Simulation summary

r²SCAN+rVV10 run on monoclinic TlHfS2Cl (P2_1/m, #11) finished: formation energy = -1.56 eV/atom
HISS+SOC run on trigonal Rb2PbCl6 (P-3m1, #164) finished: electron effective mass = 0.64 m_e
r²SCAN shifted to the HSE06 gap run on tetragonal Ra4PbO5 (I4, #79) finished: refractive index at long wavelengths = 2.11, electronic permittivity = 4.45, refractive index at 589 nm = 2.19, birefringence at long wavelengths = 0.056, birefringence at 589 nm = 0.073, Abbe number = 18
r²SCAN+U+rVV10 shifted to the HSE06 gap run on triclinic HgTiCl3 (P-1, #2) finished: computed onset above band gap = 0.91 eV, onset of direct absorption at 10 per μm = 4.01 eV, direct absorption at 589 nm = 4.1 per μm, efficiency of an ideal solar cell 0.5 μm thick by direct absorption = 9.3 %
AFQMC on cohesion (with the RPA's size correction) run on tetragonal CdAs2 (I4_122, #98) finished: cohesive energy by AFQMC = 2.41 eV per atom, share of the cohesive energy that comes from correlation = 70 %
r²SCAN+rVV10 run on Tl3AcU2Te6 (C2/m) finished: magnetic moment = 0.00 μB/atom
HSE run on rhombohedral Ga3Al2P2Sb3 (R3m, #160) finished: computed band gap = 0.80 eV
r²SCAN run on hexagonal Ac3RuO6(BO3) (P6_3, #173) finished: computed least direct gap = 0.46 eV, computed band gap with spin-orbit coupling = 0.34 eV
r²SCAN run on trigonal La5GdO8 (P3m1, #156), (0001) surface plane finished: surface energy = 0.60 J/m2
vdW-DF run on monoclinic MgSbS2I (C2/m, #12) finished: volume = 27.9 Å³/atom
r²SCAN run on monoclinic Ti2Pd4Cu3 (C2/m, #12) finished: states at the Fermi level = 0.56 per eV per atom
r²SCAN run on BaAu2Zn2 (P4/nmm) finished: electrons per atom (filled shells, Ba 5p) = 6.0, band centre from the Fermi level (filled shells, Ba 5p) = -13.80 eV, electrons per atom (filled shells, Au 5d) = 9.8, band centre from the Fermi level (filled shells, Au 5d) = -4.71 eV, electrons per atom (filled shells, Zn 3d) = 10, band centre from the Fermi level (filled shells, Zn 3d) = -7.51 eV
r²SCAN+rVV10 run on Fm-3m TiN(100) on Pnma YAlO3(001) (remark: this method failed a lab check: work of separation) finished: work of separation = 1.45 J/m²
GGA-PBEsol run on defect chalcopyrite MnGa2Se4, -2.4% biaxial strain in the (001) plane finished: volume = 23.5 Å³/atom [expt.: unstrained MnGa2Se4 (I-4): volume 24.76 Å³/atom (diffraction)]
GW (G0W0@r²SCAN) run on orthorhombic NaLiB4O7 (Fdd2, #43) finished: computed band gap = 9.58 eV
r²SCAN+U run on trigonal Cs2WF6 (P-3m1, #164) finished: mean Bader charge (Cs) = 0.94 e, mean Bader charge (W) = 2.72 e, mean Bader charge (F) = -0.77 e